Calculated properties

PtSnO4 (space group No. 10)
functional: DD-r²SCANH
calculated smallest direct gap: 1.685 eV

LuNa3Cl6 (space group No. 148)
functional: GGA-PBEsol
calculated smallest direct gap: 5.319 eV

chalcopyrite GaAgS2 (space group No. 122)
functional: RS-DDH
calculated smallest direct gap: 2.177 eV
experiment: band gap = 2.56 eV

AlYF6 (space group No. 225), with the lattice vectors of YGaF6
functional: HSE06 hybrid DFT
calculated smallest direct gap: 9.301 eV

delafossite AlAgO2 (space group No. 166), (0001) in-plane biaxial strain of +0.8%
functional: HSE06 hybrid DFT
calculated smallest direct gap: 4.210 eV

In2O3 (space group No. 36), (001) biaxial strain, ε_∥ = +3%, ε_⊥ = 0
functional: evGW0@r²SCAN
calculated smallest direct gap: 2.598 eV
experiment: unstrained In2O3 (cubic bixbyite, Ia-3): band gap = 2.9 eV

CuCsSe (space group No. 63), +2.4% axial strain in the [100] direction
functional: DFT-LDA
calculated smallest direct gap: 1.582 eV

HgCd2S2Te (space group No. 8)
functional: GGA-PBEsol
remark: doubtful: the gap is so narrow that the bands may be crossed or inverted
calculated smallest direct gap: 0.067 eV

CdZn2O3 (space group P31m), on the lattice of MgZn2O3
functional: HSE06 hybrid DFT
calculated smallest direct gap: 1.867 eV

Al4CO4 (space group No. 36), +1% axial strain in the [100] direction
functional: r²SCANh
calculated smallest direct gap: 5.139 eV
median energy of the optical transitions: 10.53 eV

CaCsSbCl6 (space group No. 149)
functional: GGA-PBEsol
calculated smallest direct gap: 3.513 eV

ZnHg2MgTe4 (space group No. 115), with the lattice vectors of CdHg2ZnTe4
functional: HSE06 hybrid DFT
calculated smallest direct gap: 1.080 eV
shear modulus (Hill average): 16.50 GPa
Young's modulus (Hill average): 43.38 GPa
elastic constant C11: 65.72 GPa
elastic constant C12: 19.48 GPa
elastic constant C13: 31.82 GPa